Computed values

When rhombohedral PaCd2TlO6 [#146] is calculated with r2SCAN, the enthalpy of formation is -2.01 eV per atom.
We ran r2SCAN on rhombohedral In2Sr2Ba3 [#166] and found that its local magnetic moment on In is -0.07 Bohr magnetons.
We ran r2SCAN on orthorhombic Zn2Ag3Sr [#63] and found that its imaginary dielectric function ε_2 (interband only) at 3 eV is 5.2 and its imaginary dielectric function ε_2 (interband only) at 5 eV is 3.8.
When YVS4 [P-1] is calculated with r²SCAN+rVV10 shifted to the HSE06 gap, the refractive index in the long-wavelength limit is 2.59, the high-frequency dielectric constant is 6.72, the n(589 nm) is 2.92, the long-wavelength birefringence is 0.266, the 589 nm birefringence is 0.395 and the direct optical absorption onset E_onset at 1 μm⁻¹ is 2.44 eV.
We ran BEEF-vdW on LiH [Fm-3m] and found that its TO phonon wavenumber at the Brillouin zone centre is 550 cm-1. As measured, it has a zone-centre TO phonon of 584 cm⁻¹ (table mostly at 300 K).
When Sc3VRu4 [P4/mmm] is calculated with r2SCAN, the real permittivity ε′ at 633 nm is 3.4 and the ε_2 at 633 nm is 25.
When tetragonal AgTi2 [#139] is calculated with r2SCAN, the vibrational contribution to the free energy at 50 K is 33 meV atom⁻¹, the vibrational contribution to the free energy at 100 K is 30 meV atom⁻¹, the vibrational contribution to the free energy at 200 K is 12 meV atom⁻¹, the vibrational contribution to the free energy at 298 K is -16 meV atom⁻¹, the vibrational contribution to the free energy at 600 K is -146 meV atom⁻¹ and the vibrational contribution to the free energy at 1000 K is -376 meV atom⁻¹.
When Y2WO6 [P2/c] is calculated with HSE06, the computed E_g (direct) is 4.89 eV, the computed band gap including spin-orbit coupling is 4.81 eV and the computed minimum direct band gap with spin-orbit coupling is 4.81 eV.
We ran perturbation theory (r²SCAN) on orthorhombic CdAsP [#24] (temperature: 600, bands: hse06, carriers: electrons, doping: 19) and found that its high-frequency dielectric constant ε_∞ used in the AMSET calculation is 11.1.
When the (001) surface plane of monoclinic PtNi5 [#12] (top layer 3 Ni, then Ni2Pt and, on the other side, top layer Ni2Pt, then 3 Ni) is calculated with r2SCAN, the averaged surface energy E_surf is 1.97 J m⁻² and the average isotropic surface stress (positive = tensile) is 2.2 N/m.
When C9H13N5O3 [P-1] is calculated with r2SCAN, the r2SCAN gap without SOC is 3.41 eV.
We ran PBEsol on monoclinic Al6SbAs5 [#8] (at the lattice parameters of Ga6SbAs5) and found that its lowest q = 0 optical phonon frequency ν_opt (minus sign if imaginary) is 37.89 cm-1.
We ran r2SCAN on GdAu3O6 [P63/mmc] and found that its shear modulus G is 31 GPa and its Young's modulus (Y) is 86 GPa.
When an O vacancy defect in tetragonal GaCuSr2O3S [#129] (4f site at (0.75, 0.25, 0.29)) is calculated with HSE06 (remark: further charges may be stable), the (+2/+1) double donor level above the valence band is 1.01 eV, the (+2/+1) double donor level below the conduction band is 1.06 eV, the (+1/0) donor level above the valence band is 1.01 eV and the (+1/0) donor level below the conduction band is 1.05 eV.
We ran HSE06+SOC on holes in MgAl2Se4 [R-3m] and found that its thermopower at 600 K for a doping level of 1e+18 cm⁻³ is 594 μV K⁻¹, its thermopower at 600 K for a doping level of 1e+19 cm⁻³ is 397 μV K⁻¹, its thermopower at 600 K for a doping level of 1e+20 cm⁻³ is 212 μV K⁻¹ and its thermopower at 600 K for a doping level of 1e+21 cm⁻³ is 106 μV K⁻¹.
We ran r2SCAN on orthorhombic Co4YLa3 [#44] and found that its cell volume per atom is 22.6 Å3/atom.
We ran r²SCAN shifted to the HSE06 gap on orthorhombic Ni3Rb2S4 [#69] and found that its computed blueshift of the absorption onset from the bandgap is 0.38 eV, its direct optical absorption onset E_onset at 10 μm⁻¹ is 2.91 eV, its direct-transition absorption coefficient α(589 nm) is 0.00 per μm and its ideal solar cell efficiency for a 0.5 μm thick absorber with direct absorption only is 8.2 %.
We ran HSE06 on orthorhombic Pt4YGe [#51] and found that its computed band gap is 0.00 eV.
When MgFeNi2C [P4/mmm] (-1.5% uniaxial strain along [100]) is calculated with r2SCAN (remark: doubtful), the E_strain is 2.062 meV atom⁻¹ and the uniaxial stress (+ tensile, − compressive) is -4.151 GPa.
When a native Bi interstitial in rhombohedral BiTlS2 [#166] (growth conditions giving the lowest defect formation energy) is calculated with r²SCAN+rVV10 with HSE06 band edges (remark: further charges may be stable), the defect formation enthalpy with the Fermi energy at midgap is 1.73 eV.
When N on S's site in Mg5Se4S [Immm] is calculated with r²SCAN with HSE06 band edges (remark: further charges may be stable), the zero-phonon line for electron capture in charge state 0 is 2.53 eV, the relaxation energy E_rel (electron capture, initial charge 0) is 0.88 eV, the mean energy of the phonons coupled to electron capture by a center of charge 0 is 29 meV, the lower bound to the Huang-Rhys S factor for electron capture at a centre in charge state 0 is 30.3, the classical electron capture barrier ΔE_b (initial charge 0) is 0.77 eV and the vertical emission energy for radiative electron capture by the 0 state is 1.65 eV.
When trigonal Al2Cd2S2Se3 [#164] is calculated with rev-vdW-DF2, the harmonic mean of the directional hole effective masses is 0.415 m_e.
When Ca2Mg2NiAs3 [P63/mmc] is calculated with r2SCAN, the 3d-projected electron count per Ni site in the occupied bands is 9.0, the centre of gravity of the occupied Ni 3d states with respect to the Fermi energy is -1.29 eV, the 4s-projected electron count per As site in the occupied bands is 1.8, the centre of gravity of the occupied As 4s states with respect to the Fermi energy is -10.64 eV, the 4p-projected electron count per As site in the occupied bands is 4.8 and the centre of gravity of the occupied As 4p states with respect to the Fermi energy is -2.52 eV.
We ran r2SCAN on orthorhombic Sn4IrRhBa2 [#38] and found that its stiffness matrix element C44 is 17.3 GPa, its stiffness matrix element C55 is 24.5 GPa and its stiffness matrix element C66 is 56.2 GPa.
We ran r²SCAN+rVV10 on cubic Th3As4 [#220] and found that its computed band gap is 0.51 eV. Experimentally, it has a band gap of 0.43 eV (experimental value quoted from the Gmelin handbook).
We ran r2SCAN on Tl3PaV2S6 [C2/m] and found that its enthalpy of formation is -1.17 eV per atom.
When the (210) surface plane of tetragonal Zr5Te4 [#87] is calculated with r2SCAN, the surface energy is 0.63 J m⁻².
When tetragonal Mo2PaZnO8 [#82] is calculated with r²SCAN+U, the E above hull is 136 meV atom⁻¹, the density ρ is 7.54 g/cm^3 and the formation energy with SOC is -2.414 eV per atom.
When monoclinic LiFrF2 [#15] is calculated with r²SCAN shifted to the HSE06 gap+SOC, the refractive index in the long-wavelength limit is 1.55, the high-frequency dielectric constant is 2.39, the n(589 nm) is 1.56, the long-wavelength birefringence is 0.014, the 589 nm birefringence is 0.015 and the Abbe's number is 73.
We ran r2SCAN on HfCrP [Pnma] and found that its hafnium electric field gradient (V_zz) is 6.06 ×10²¹ V/m², its (V_xx − V_yy)/V_zz at the Hf site is 0.97, its unsigned quadrupole coupling constant (QCC) of Hf is 494 MHz, its highest ν_NQR(Hf) is 95.0 MHz, its chromium electric field gradient (V_zz) is 1.64 ×10²¹ V/m² and its (V_xx − V_yy)/V_zz at the Cr site is 0.69.
We ran HSE06 on tetragonal Si2BP [#122] and found that its computed E_g (direct) is 0.95 eV.
When Mg4RhPt3 [I4/mmm] is calculated with r2SCAN, the cell volume per atom is 15.2 Å3/atom.